Computed values

Calculations on cubic Ti$_{2}$C(100) deposited on tetragonal CuAl$_{2}$(211) with r²SCAN+rVV10 yield a work of separation of 2.76 J/m2, a minimum atom–atom distance between film and substrate of 1.98 angstrom and a contact potential difference Φ(Ti$_{2}$C) − Φ(CuAl$_{2}$) of -0.365 eV. Calculations on Fm-3m NiSi2(111) on I4/mmm BaO2(001) with r²SCAN+rVV10 with HSE06 band edges (remark: this method failed a lab check: a barrier's change between two metals on one substrate) yield an n-type Schottky barrier height of 3.07 eV and a p-type Schottky barrier height of 0.79 eV. With r²SCAN+rVV10 with HSE06 band edges, we obtain for orthorhombic CaSO$_{4}$(100) on a rhombohedral CdCN$_{2}$(11-20) substrate a valence band offset of CaSO$_{4}$ with respect to CdCN$_{2}$ of -2.58 eV and a conduction band offset of CaSO$_{4}$ with respect to CdCN$_{2}$ of 2.04 eV. Calculations on TaPt$_{4}$Al$_{5}$ (#123) with LAK yield a calculated energy gap of 0.00 eV. Calculations on alpha-Na$_{2}$MgPb(0001) (terminated by Na over MgPb) with r2SCAN yield a WF of 2.25 eV. With r²SCAN+rVV10, we obtain for AuSbTe (#15) (remark: without LO-TO splitting) a maximum zone-center phonon frequency (no LO-TO splitting) of 167 cm^-1. As measured, it has a highest zone-centre phonon of 159 cm⁻¹ (micro-Raman). Calculations on Fr$_{2}$KSbH$_{2}$F$_{4}$ (#139) with PET-MAD-S 1.6 (machine-learned potential) yield an E$_{form}$ of -1.84 eV atom⁻¹. With r2SCAN, we obtain for CsF$_{3}$ (#166) a NN F–F separation of 1.72 angstrom and a first-neighbor distance r(Cs–F) of 2.95 angstrom. With r²SCAN+D3(BJ), we obtain for HfSnPtS6 (P3m1) a harmonic average of the effective mass of holes over crystal directions of 1.340 m₀. With r²SCAN+rVV10, we obtain for CsZnScS$_{3}$ (#63) an E$_{form}$ of -1.70 eV atom⁻¹. Calculations on Ho$_{8}$Bi$_{3}$O$_{8}$Te (#123) with r2SCAN yield a theoretical density of 9.38 g/cm^3, an energy relative to competing phases of 1 meV/atom and a density of states at the Fermi energy of 0.09 per eV per atom. Calculations on monoclinic UFeGe (P21/m) with r2SCAN yield a bulk modulus B of 96 GPa. With PBEsol, we obtain for LaY2Cd (Pmm2) an E$_{form}$ of -0.10 eV atom⁻¹. With r2SCAN, we obtain for cubic Heusler Ni$_{2}$MnGa a number of electrons in occupied 4p states per Ga atom of 2.9 and a normalized first moment of the occupied Ga 4p projected density of states about E$_{F}$ of -4.10 eV. With r2SCAN, we obtain for SrBi$_{2}$In$_{2}$O$_{7}$ (#155) a V/N of 19.4 Å3/atom. With HSE06, we obtain for Ga4NAs2Sb (I-42m) (at 0.5 GPa) a calculated minimum direct energy gap of 1.066 eV. With r²SCAN+U, we obtain for CaMg$_{6}$NiO$_{8}$ (#123) a bulk modulus divided by modulus of rigidity of 1.36, a longitudinal wave velocity of 9.00 km/s, a shear wave velocity of 5.49 km/s, a v$_{m}$ of 6.06 km/s, a Debye temperature T$_{D}$ of 839 K and a minimum lattice thermal conductivity of 2.4 W m⁻¹ K⁻¹. With PBEsol+SOC, we obtain for Co7Al (Fm-3m) a near-Fermi-level density of states (DOS, window half-width ≈ 0.2 eV) of 1.392 states/eV per atom, a highest spin moment of any atom of 1.571 μB and a magnitude of the largest atomic orbital magnetic moment of 0.080 μB. Calculations on Rb4Ce3ScS8 (R-3m) with r²SCAN+rVV10 yield a net magnetization of 0.00 μB per atom. With r²SCAN+rVV10, we obtain for Ag3Cl8Pt (C222) a V/N of 24.0 Å3/atom. Calculations on Ta$_{8}$CN$_{7}$ (#225) with r2SCAN yield a number of electrons in occupied 5d states per Ta atom of 3.3, a normalized first moment of the occupied Ta 5d projected density of states about E$_{F}$ of -4.91 eV, a number of electrons in occupied 2p states per C atom of 3.3, a normalized first moment of the occupied C 2p projected density of states about E$_{F}$ of -6.19 eV, a number of electrons in occupied 2p states per N atom of 4.2 and a normalized first moment of the occupied N 2p projected density of states about E$_{F}$ of -6.95 eV. With r²SCAN+rVV10, we obtain for AgIn2SbTe2 (Cmc21) a V/N of 34.2 Å3/atom. Calculations on NaInSe2 (R-3m) (on the r2SCAN structure) with G0W0@r²SCAN yield a calculated energy gap of 2.28 eV. Calculations on CdRu$_{2}$O$_{6}$ (#162) with r2SCAN yield a hole effective mass in the ab plane of 1.7 m₀ and a hole eff. mass (c direction) of 7.8 m₀. With r²SCAN+U, we obtain for Ag$_{2}$CuFeF$_{7}$ (#15) a V/N of 13.3 Å3/atom. With r2SCAN, we obtain for ZnNbF$_{6}$ (#2) a depth of the other spin channel's band edge below the valence band maximum of 4.48 eV and a CBM offset between the two spin channels of 0.48 eV. With r²SCAN and HSE06, we obtain for Cu(AsF6)F (Imma) a centre of the most intense infrared absorption band of 607 cm^-1, a highest infrared intensity among the vibrational modes of 565 km/mol, a ΣI_IR of 1992 km/mol and a highest longitudinal-optic (LO) polar mode frequency of 792 cm^-1. With r²SCAN+rVV10, we obtain for orthorhombic Ca$_{3}$Ti$_{2}$O$_{7}$(100) deposited on tetragonal CaGeN$_{2}$(001) a work of separation of 2.13 J/m2, a minimum atom–atom distance between film and substrate of 1.90 angstrom and a potential step due to the interface dipole of -1.54 eV. Calculations on CsRbLi$_{2}$Se$_{2}$ (#99) with PBEsol yield a wavenumber of the lowest-lying optical phonon at the Brillouin zone centre (negative if imaginary) of 60.49 cm^-1, a mean electronic dielectric constant ε$_{∞}$ of 4.392 and a static refractive index n(0) averaged over directions of 2.096. With r2SCAN, we obtain for HfTi$_{2}$Ni$_{3}$PdAs$_{4}$ (#6) a DOS at the Fermi level of 0.15 per eV per atom. Calculations on Mg2ScNbO6 (R3) with r2SCAN yield a C15 of -7.7 GPa. Calculations on CuSiAsS (#160) with r²SCAN with spin–orbit coupling (remark: The undoped crystal's own electrons and holes change the coefficient by 10 μV/K or more up to 10¹⁹ per cm³ at 600 K and up to 10²⁰ at 900 K, and the second set's often at heavier doping and lower temperature too. Those values, of which some even have their sign reversed, hang on the gap, and on giving electrons and holes the same relaxation time. r2SCAN usually makes a gap too narrow. HSE06 gives these bands a gap of 0.99 eV) yield an intrinsic σ/τ at 300 K of 0.0025 ×10¹⁸ per Ω m s, an intrinsic σ/τ at 600 K of 0.29 ×10¹⁸ per Ω m s and an intrinsic σ/τ at 900 K of 1.8 ×10¹⁸ per Ω m s.